Computed values

At the HSE06 level, orthorhombic K2MnPo2 (Ibam) shows a calculated bandgap of 2.35 eV.

According to HSE06+D3, C20H17ClN2O4 (P1) has a calculated bandgap of 4.25 eV.

According to PBEsol+D3, monoclinic Ag2HgSnSeS3 (Cm) has a calculated bandgap of 0.00 eV.

At the LDA level, orthorhombic IrF4 (Fdd2) ((100) plane strained biaxially by +1%) shows a calculated bandgap of 0.00 eV.

At the r2SCAN level, cubic VRe (Pm-3m) shows a calculated bandgap of 0.00 eV.

At the HSE06+D3(BJ) level, Ti2S3Se (C2/m) (on the lattice of Zr2S3Se) shows a calculated bandgap of 0.83 eV.

At the HSE06 level, orthorhombic Fr3Li2F5 (Fmm2) shows a calculated bandgap of 6.80 eV.

At the HSE06 level, Sr3Al2Sb4 (C2/m) shows a calculated bandgap of 0.06 eV.

Measurements on Cs2AgBiBr6 (double perovskite, Fm-3m) find a band gap of 2.19 eV (earlier high-pressure experiment). According to M11, cubic Cs2AgBiBr6 (biaxially strained by +1.5% in the (001) plane, cell otherwise fixed) has a calculated bandgap of 6.82 eV.

According to DD-RSH-CAM with spin-orbit coupling, rhombohedral ZnGa4As4S (R3m) has a calculated bandgap of 1.57 eV.

Experiment gives unstrained ZnS (sphalerite, F-43m) a band gap of 3.54 eV (298 K). At the DD-PBE0 level, cubic ZnS ((110) plane strained biaxially by +2%) shows a calculated bandgap of 3.13 eV.

At the HSE06 level, Ta2MoTe6 (Cm) shows a calculated bandgap of 0.00 eV.

At the r2SCAN level, orthorhombic HfPt2 (Cmcm) shows a calculated bandgap of 0.00 eV.

According to rVV10, α-MgH2 (P42/mnm) has a calculated bandgap of 3.87 eV.

At the LDA level, trigonal CdMg5S5Se (P3m1) shows a calculated bandgap of 2.07 eV.

At the HSE06 level, the cubic TaGe (001) surface (P2_13) (12.7 Å thick layer) shows a calculated bandgap of 0.00 eV.